Calculated properties

rhombohedral KNaSe6At2 [R3] | DFT-PBEsol | orientationally averaged effective hole mass (harmonic average) 0.620 m₀ | stiffness matrix element C11 14.08 GPa | stiffness matrix element C12 12.20 GPa | stiffness matrix element C13 4.68 GPa | stiffness matrix element C33 5.26 GPa
NbAs(001) (I4_1md)/Ge(100) (Fd-3m) stack, fit 2 | r2SCAN+rVV10 with HSE06 band edges (remark: this method failed a lab check: a barrier's change between two metals on one substrate) | n-type Schottky barrier height 0.653 eV | p-type Schottky barrier height 0.0181 eV
Pt9ZnSn2 [P4/mmm] | DFT-r2SCAN | zz component of the Zn electric-field-gradient tensor in its principal axis system -0.15 ×10²¹ V/m² | EFG asymmetry parameter η at the Zn site 0.00 | magnitude of CQ(Zn) 0.437 MHz | maximum zinc nuclear quadrupole resonance (NQR) frequency 0.131 MHz | zz component of the Sn electric-field-gradient tensor in its principal axis system 1.13 ×10²¹ V/m² | EFG asymmetry parameter η at the Sn site 0.00
double perovskite Sr2InTaO6 | DFT-HSE06 | average volume per atom 13.4 Å3/atom [experimental value: volume 13.35 Å³/atom (diffraction)]
C22H28MnN4O6 [P-1] | r2SCAN+rVV10 | B/G ratio 2.74 | compressional wave velocity 4.50 km/s | transverse acoustic velocity 2.23 km/s | Debye-averaged speed of sound 2.50 km/s | θD 362 K | amorphous limit of the lattice thermal conductivity 1.2 W/mK
trigonal GePb2Te3 [P-3m1] | DFT-HSE06 (remark: doubtful) | orientationally averaged effective hole mass (harmonic average) 0.105 m₀
cubic Ti3NbCo8Al4 [Pm-3m], double counting: fixed, bands: r2scan, kelvin: 600 | r2SCAN+DMFT at 600 K with a fixed double counting | magnetic-ion PDOS normalized to the total DOS at the poorer DMFT gap edge (0 when the gap is absent or determined by a wide band) 0.00 %
cubic HgCd3S4 [P-43m] | DFT-r2SCAN | optical dielectric constant calculated with r2SCAN 6.26
cubic LaMn3Ga4O12 [Im-3], at 600 K | r2SCAN+U | phonon frequency at which cumulative κ_lat reaches 50% of the total 67 cm-1 | phonon frequency at which cumulative κ_lat reaches 90% of the total 216 cm-1
a-Si0.84Zr0.16O1.24N0.507 | DFT-r2SCAN (remark: a learned potential made the glass) | ε(0) 7.207
monoclinic SrAu6Ga2 [C2/m] | DFT-r2SCAN | ρλ along the worst axis 19.4 ×10⁻¹⁶ Ω m²
orthorhombic SrCo2O3 [Cmmm] | DFT-PBEsol (remark: doubtful: it relaxed to a cell whose proportions differ from the given one's by over 8%) | average volume per atom 12.7 Å3/atom
hexagonal RbPuTe2 [P6_3/mmc] | r2SCAN+rVV10 | electron effective mass for density of states calculations 14 m₀ | effective conduction band density of states (300 K) 1.3e+21 cm^-3 | splitting between the lowest CB and the next like-spin CB 0.00 eV | energy of the opposite-spin conduction band minimum above the CBM 1.20 eV | hole effective mass mh* 0.42 m₀ | DOS effective mass m*_DOS (holes) 0.55 m₀
BN(0001) (P6_3/mmc) covered by AuSn4(001) (Ccce) | r2SCAN+rVV10 (remark: this method failed a lab check: work of separation) | interface separation energy 0.26 J m⁻²
a-O60Y40, substitutional Be on the Y site, mean over sites | DFT-HSE06 (remark: this method failed its lab check; a learned potential made the glass) | (0/-) charge transition level above the VBM 0.92 eV | (0/-) charge transition level below the CBM 4.28 eV
rhombohedral Ti3MoC4 [R-3m], (01-12) surface plane, top layer a half-occupied layer of C, then a half-occupied layer of Ti, a half-occupied layer of C and TiMo | DFT-r2SCAN | azimuthally averaged tensile surface stress 1.5 N/m